First-principles data

r2SCAN+rVV10 gives BaYAgTe3 [Cmcm] a centroid of the Ag-projected phonon DOS of 84 cm-1, a centroid of the Ba-projected phonon DOS of 75 cm-1, a centroid of the Y-projected phonon DOS of 122 cm-1 and a centroid of the Te-projected phonon DOS of 99 cm-1.
r2SCAN+U gives triclinic CoMoO₃(SeO₃)·H₂O [P-1] a magnetization M of 0.00 μB per atom.
r²SCAN gives hexagonal Zr₂NiSb₂ [P6₃/mmc] an average interband dielectric loss factor ε″ over the 800–2500 nm band of 34.
r2SCAN+D4 predicts that AuGeTe [Pbcn] has an interlayer sliding barrier of 9.69 meV Å⁻² and a sliding energy barrier (higher value if there are two interlayer gaps) of 9.69 meV Å⁻².
r2SCAN+U+rVV10 predicts that triclinic Fe₉(OH)₂₇·5H₂O [P1] has a theoretical smallest direct band-gap energy Eg,dir of 2.29 eV.
r²SCAN predicts that cubic K₄Pa₃NbO₁₂ [Im-3m] has an E_above_hull of 26 meV per atom, an E_coh of 6.35 eV per atom, a theoretical density of 6.05 g/cc and a spin-orbit-corrected formation energy per atom of -3.211 eV per atom.
r2SCAN+rVV10 predicts that BaRhAs [P213] has a theoretical E_gap of 0.00 eV.
r²SCAN gives tetragonal NbV₃Mo₂ [P4/mmm] a plasma frequency of 6.25 eV, an rms electron group velocity at EF of 4.39 ×10⁵ m/s, a product of electrical resistivity ρ and carrier mean free path λ of 6.25 ×10⁻¹⁶ Ω m², a lowest plasma frequency ωp of 4.80 eV, a maximum Drude plasma frequency of 6.86 eV and a ρλ product along the best axis of 5.21 ×10⁻¹⁶ Ω m².
r²SCAN predicts that trigonal Ca₆N₃Br₂F [P-3m1] has a volume of 18.6 Å3/atom.
r²SCAN gives tetragonal PdAu₄Zn₅ [P4/mmm] a volume of 15.3 Å3/atom.
PBEsol gives GeSi2 [Imma] a lowest q = 0 optical phonon frequency ν_opt (minus sign if imaginary) of 96.40 cm-1, a mean phonon thermal conductivity κph at a temperature of 300 K of 43.96 W/m-K and an orientation-averaged phonon thermal conductivity at 300 K for isotopically pure material of 48.79 W/m-K.
r2SCAN with HSE06 band edges gives the strontium vacancy (V_Sr) in orthorhombic Sr₂ZrO₄ [Pbam] (growth conditions giving the lowest defect formation energy) an E_f(q = +4, EF = E_VBM) of 1.61 eV, an E_f(q = +2, EF = E_VBM) of 2.18 eV, an E_f(q = +1, EF = E_VBM) of 2.93 eV, an E_f(q = -1, EF = E_VBM) of 4.69 eV and an E_f(q = -2, EF = E_VBM) of 5.85 eV.
r²SCAN predicts that Ni3Zn2Al2 [R-3m] has a mean Ni Bader volume of 16.3 Å^3, a mean Zn Bader volume of 13.9 Å^3 and a mean Al Bader volume of 6.4 Å^3.
HSE06 + SOC gives electrons in the conduction band of tetragonal Ag₂GaAlO₄ [I-4] a S (600 K, doping 1e+18 cm⁻³) of -442 μV/K, a S (600 K, doping 1e+19 cm⁻³) of -248 μV/K and a S (600 K, doping 1e+20 cm⁻³) of -90 μV/K.
HSE06 gives triclinic Cs₃Mn₃V₄O₁₆ [P-1] a theoretical E_gap of 2.45 eV.
r²SCAN predicts that cubic Mn3Ga [Fm-3m] (at 6 GPa) has a density of states within about 0.2 eV of the Fermi energy of 0.463 states/eV per atom, an average Fermi velocity of 2.901 10⁵ m/s and a maximum atom-resolved spin moment of 3.606 μ_B. Experimentally, Mn3Ga (I4/mmm) at ambient pressure has an ordered moment of 3 μB (powder, for Mn, neutron diffraction).
MACE-MPA-0 (machine-learned potential) gives orthorhombic Ba₄Sr₆PdPt [Pmmn] (2/2 superlattice) a formation enthalpy of -0.29 eV per atom.
r²SCAN predicts that monoclinic CaMg₂Ga₂ [C2/m] has a Bader partial charge averaged over Ca sites of 1.36 e, a Bader partial charge averaged over Mg sites of 0.99 e and a Bader partial charge averaged over Ga sites of -1.67 e.
r²SCAN predicts that hexagonal Li₃La₃InSi₂ [P-62m] has a Fermi-level density of states of 0.28 per eV per atom.
r²SCAN gives rhombohedral KPaN₂ [R-3m] a conduction-band effective mass of 2.50 m₀.
r²SCAN predicts that rhombohedral Mg₅Ag₅Zn₂ [R-3m] has a ρλ product along the least favorable axis of 16.1 ×10⁻¹⁶ Ω m².
HSE06 predicts that tetragonal Ba₂YAgO₄ [P4/mmm] (pressure: 5 GPa) has a unit-cell parameter a of 4.242 angstrom, a c-axis lattice parameter of 8.454 angstrom, a theoretical density of 5.844 g/cc, a ⟨dNN⟩ of 2.240 angstrom, a minimum first-shell distance around O of 1.973 angstrom and a distance from O to its farthest first-shell neighbor of 2.121 angstrom.
r2SCAN+rVV10 gives P63/mmc V2GaC(0001) on Fm-3m Al(100), fit 4 a work of separation W_sep of 4.15 J m⁻², a shortest interatomic distance across the interface of 2.62 angstrom and a work function of V₂GaC minus that of Al of 0.476 eV.
r²SCAN gives monoclinic BaGaAlO₄ [C2] (remark: signs depend on the cell's orientation) a piezoelectric tensor component e34 of 0.14 C/m2 and a piezoelectric tensor component e36 of 0.17 C/m2.